## A15 Mo₃Si (Pm3̄n, no. 223)
PET-OMAD-S (machine-learned potential) results
V/N: 14.3 Å^3/atom
lab value: volume = 14.64 Å³/atom (diffraction)

## Al1 Ca1 Co1 La1 O6 (R3, no. 146)
r2SCAN+U results
V/N: 10.5 Å^3/atom

## Rb2K2O(O2) (C2/m)
r2SCAN+rVV10 results
V/N: 21.8 Å^3/atom

## Cd1 Cu4 Mg1 Se8 Si2 (Pm, no. 6), +2% equibiaxial strain in (001)
GGA-PBEsol results
V/N: 22.3 Å^3/atom

## thenardite (Na2SO4) (Fddd)
r2SCAN+rVV10 results
V/N: 12.2 Å^3/atom
lab value: volume = 12.67 Å³/atom (diffraction)

## Li (Fm-3m)
GGA-PBEsol results
V/N: 20.2 Å^3/atom
lab value: volume = 21.35 Å³/atom (diffraction)

## fluorite-type LuH₂, +2.25% equibiaxial strain in (001)
vdW-DF-cx results
V/N: 10.5 Å^3/atom
lab value: unstrained LuH2 (Fm-3m): volume = 10.62 Å³/atom (diffraction)

## Ba1 O3 Sb1 (C2/m, no. 12)
r²SCAN results
V/N: 15.6 Å^3/atom

## YMn₄Cu₄Al₄ intermetallic (I4/mmm, no. 139)
r²SCAN results
V/N: 15.0 Å^3/atom

## Li₅CuS₃ (lithium copper sulfide) (I4̄m2, no. 119)
r²SCAN results
V/N: 14.9 Å^3/atom

## Br4 I1 La1 Rb2 (R3̄m, no. 166)
HSEsol results
V/N: 39.1 Å^3/atom

## Be4SiN4 (P63mc)
r²SCAN results
V/N: 7.5 Å^3/atom

## F6 Hg3 Se2 Si1 (P3̄m1, no. 164)
r2SCAN+D4 results
V/N: 16.8 Å^3/atom

## ZrCrGe (Pnma)
r²SCAN results
V/N: 17.2 Å^3/atom

## Li₃Pt₂Bi₂ intermetallic (I4̄2d, no. 122)
r2SCAN+rVV10 results
V/N: 18.4 Å^3/atom

## TiWMoAl intermetallic (F4̄3m, no. 216)
AM05 results
V/N: 15.2 Å^3/atom